crystal; symmetry; functional; result
Be1 F7 Ga1 Mg1; P213; a hybrid's calculation of manganese's light (HSE06 ΔSCF on r2SCAN+U's structure, scaled to measurement); energy of Mn²⁺'s emission 2.49 eV
SrCuSn3; Cmcm; DFT-r2SCAN; volume 26.1 Å³/atom
Br12 Ca7 Se1; R-3; r2SCAN+rVV10; energy of formation -2.28 eV/atom
Ca3 Mg1 P6 Pa2; C2/m; DFT-r2SCAN; "nearest neighbours (Pa–P) 2.75 Å; nearest neighbours (Mg–P) 2.83 Å; nearest neighbours (Ca–P) 2.90 Å"
C2 Co3 O10 Se2; C2/m; r2SCAN+U; Curie Weiss temperature -59 K
Cd3 Cu2 Ge2 S8 (102) surface; P-4; DFT-r2SCAN; surface energy 0.43 J/m2
Cd3BeTe4; P-43m; r2SCAN+rVV10 and r2SCAN; mean longitudinal polar phonon 23 meV
MgBe2As2; P-3m1; DFT-r2SCAN; "shear modulus 53 GPa; Young's modulus 130 GPa"